- Rb<sub>2</sub>ZnSi<sub>2</sub>O<sub>6</sub> (C222<sub>1</sub>, no. 20): a hybrid's calculation of manganese's light (HSE06 ΔSCF on r2SCAN+U's structure, scaled to measurement) emission energy E<sub>em</sub> of Mn²⁺ 2.33 eV
- Cd<sub>3</sub>Zn<sub>3</sub>(BO<sub>3</sub>)<sub>4</sub> (R3, no. 146), ion: Mn2+, site: Cd: a hybrid's calculation of manganese's light (HSE06 ΔSCF on r2SCAN+U's structure, scaled to measurement) emission energy E<sub>em</sub> of Mn²⁺ 2.00 eV
- CsCaZrF<sub>7</sub> (Cmcm, no. 63), ion: Mn2+: a hybrid's calculation of manganese's light (HSE06 ΔSCF on r2SCAN+U's structure, scaled to measurement) emission energy E<sub>em</sub> of Mn²⁺ 2.37 eV
- Ca3Al2Si3O12 (Ia-3d), ion: Mn2+: a hybrid's calculation of manganese's light (HSE06 ΔSCF on r2SCAN+U's structure, scaled to measurement) emission energy E<sub>em</sub> of Mn²⁺ 2.13 eV
- Ba<sub>2</sub>ZnCl<sub>6</sub> (P2<sub>1</sub>, no. 4), ion: Mn2+: a hybrid's calculation of manganese's light (HSE06 ΔSCF on r2SCAN+U's structure, scaled to measurement) emission energy E<sub>em</sub> of Mn²⁺ 1.86 eV
- ZnF2 (P3121): a hybrid's calculation of manganese's light (HSE06 ΔSCF on r2SCAN+U's structure, scaled to measurement) emission energy E<sub>em</sub> of Mn²⁺ 2.09 eV
- Zn(OH)2 (P-3m1): a hybrid's calculation of manganese's light (HSE06 ΔSCF on r2SCAN+U's structure, scaled to measurement) emission energy E<sub>em</sub> of Mn²⁺ 1.57 eV
- BaZnO<sub>2</sub> (Cmcm, no. 63), ion: Mn2+: a hybrid's calculation of manganese's light (HSE06 ΔSCF on r2SCAN+U's structure, scaled to measurement) emission energy E<sub>em</sub> of Mn²⁺ 2.12 eV
- CaHPO<sub>4</sub> (P-1, no. 2): a hybrid's calculation of manganese's light (HSE06 ΔSCF on r2SCAN+U's structure, scaled to measurement) emission energy E<sub>em</sub> of Mn²⁺ 1.79 eV